Calculated properties

Task: estimate the r2SCAN+rVV10 result for tetragonal zinc dibromide [I41/acd].
Answer: mn* parallel to the (001) plane 0.35 m_0 and conduction-band effective mass along c 0.32 m_0

Task: estimate the r²SCAN result for monoclinic CaBi4O9 [P2/c].
Answer: electron effective mass along the b axis 0.67 m_0, effective electron mass at 9° to the ab-plane normal 1.3 m_0 and electron effective mass in a direction tilted 9 degrees from the a axis 5.3 m_0

Q: What does r2SCAN+rVV10 give for triclinic CuC10N2H6Br6 [P-1]?
A: The electron effective mass at 10° from the c axis is 14 m_0 and the electron effective mass in a direction tilted 7 degrees from the a axis is 19 m_0.

Task: estimate the r²SCAN result for triclinic K3TcO2(CN)4 [P-1].
Answer: electron effective mass at 17° from [10−1] 9.7 m_0, electron effective mass at 3° from [101] 21 m_0 and me* at 11° from the (010) plane normal 34 m_0

Task: estimate the r2SCAN+rVV10 result for triclinic C22H16Ag4N14O12 [P-1].
Answer: conduction-band effective mass along a 1.7 m_0

Task: estimate the r2SCAN+rVV10 result for trigonal GaSiAsS [P3m1].
Answer: mn* parallel to the (001) plane 0.62 m_0 and conduction-band effective mass along c 0.33 m_0

Q: What does r2SCAN+U give for rhombohedral MgTiSn(PO4)3 [R3c]?
A: The mn* parallel to the (001) plane is 0.54 m_0 and the conduction-band effective mass along c is 0.59 m_0.

Task: estimate the r2SCAN+rVV10 result for monoclinic MgGeSe3 [P21/m].
Answer: electron effective mass along the b axis 0.14 m_0, electron effective mass at 16° from [10−1] 0.52 m_0 and electron effective mass at 13° from [101] 3.4 m_0

Task: estimate the r²SCAN result for tetragonal bismuth oxytelluride [I4/mmm].
Answer: mn* parallel to the (001) plane 0.17 m_0 and conduction-band effective mass along c 0.20 m_0
Measurements on Bi2O2Te (I4/mmm) find an electron mass of 0.1 m_e (nanostructure, in the basal plane, Shubnikov-de Haas oscillations).

Q: What does r2SCAN+rVV10 give for monoclinic Sr4AsCl5 [C2/m]?
A: The conduction-band effective mass along c is 0.67 m_0, the electron effective mass along the b axis is 0.73 m_0 and the me* (⊥ bc) is 8.3 m_0.

Q: What does r2SCAN+rVV10 give for orthorhombic BaSrZnSe3 [Pnma]?
A: The electron effective mass along the b axis is 0.22 m_0, the conduction-band effective mass along a is 0.51 m_0 and the conduction-band effective mass along c is 1.3 m_0.

Q: What does r²SCAN give for trigonal BaMgCr2O8 [P-3m1]?
A: The mn* parallel to the (001) plane is 5.1 m_0 and the conduction-band effective mass along c is 8.1 m_0.

Task: estimate the r2SCAN+rVV10 result for monoclinic C10H13ClN2O4S [C2/m].
Answer: conduction-band effective mass along a 3.8 m_0 and electron effective mass along the b axis 6.8 m_0

Task: estimate the r²SCAN result for hexagonal tungsten silicide [P6222].
Answer: mn* parallel to the (001) plane 0.41 m_0 and conduction-band effective mass along c 0.37 m_0

Task: estimate the r²SCAN result for rhombohedral Na6PuO6 [R-3].
Answer: mn* parallel to the (001) plane 18 m_0 and conduction-band effective mass along c 29 m_0

Q: What does r2SCAN+rVV10 give for tetragonal CuCd2GaTe4 [I-42m]?
A: The mn* parallel to the (001) plane is 0.090 m_0 and the conduction-band effective mass along c is 0.10 m_0.

Task: estimate the r2SCAN+U result for BaCdNiF6 [P-31c].
Answer: mn* parallel to the (001) plane 0.56 m_0 and conduction-band effective mass along c 0.63 m_0

Task: estimate the r²SCAN result for RbBr2F11 [I4/mcm].
Answer: mn* parallel to the (001) plane 3.2 m_0 and conduction-band effective mass along c 31 m_0

Task: estimate the r2SCAN+rVV10 result for monoclinic YIn2AlSe6 [C2/c].
Answer: electron effective mass along the b axis 0.47 m_0, me* along [10−1] 0.60 m_0 and effective electron mass at 24° to the ab-plane normal 1.4 m_0

Task: estimate the r²SCAN result for samsonite (Ag4MnSb2S6).
Answer: conduction-band effective mass along c 0.28 m_0, electron effective mass along the b axis 1.1 m_0 and me* (⊥ bc) 2.0 m_0

Q: What does r2SCAN+U give for monoclinic ZnMnF5 [P21/c]?
A: The electron effective mass at 23° from the normal to the bc plane is 2.0 m_0 and the electron effective mass along the b axis is 2.7 m_0.

Q: What does r2SCAN+rVV10 give for monoclinic RbAgCuBr6 [Cm]?
A: The electron effective mass in a direction tilted 2 degrees from the a axis is 0.44 m_0, the effective electron mass at 2° to the ab-plane normal is 4.8 m_0 and the electron effective mass along the b axis is 29 m_0.

Task: estimate the r²SCAN result for orthorhombic Ba5AlRh2O11 [Pnma].
Answer: electron effective mass along the b axis 5.5 m_0 and conduction-band effective mass along c 11 m_0

Task: estimate the r2SCAN+rVV10 result for tetragonal Rb2MgTiS4 [I-4].
Answer: mn* parallel to the (001) plane 1.6 m_0 and conduction-band effective mass along c 5.6 m_0